Computed values

| compound | symmetry | system | method | average volume per atom [Å³/atom] | experiment |
|---|---|---|---|---|---|
| CaRhSi | P4/nmm | - | r2SCAN | 19.5 | - |
| Pt6SnPb5 | R32 | - | PBEsol | 21.6 | - |
| C₉H₁₄ClNO₆ | C2/c | - | r2SCAN+rVV10 | 8.9 | - |
| Y₅Mo₂O₁₂ | P2₁/m | - | r2SCAN+U | 13.2 | Y5Mo2O12 (C2/m): volume 13.10 Å³/atom (diffraction) |
| FeRuN4 | P21212 | 2 + 2 superlattice | PBEsol | 8.1 | - |
| Ir₂Rh₂Cu | Cm | - | LDA | 13.1 | - |
| BaPd2Al5 | Immm | - | r2SCAN | 19.9 | - |
| ordered AgBr₀.₅I₀.₅ | P4₂cm | - | rVV10 | 31.5 | - |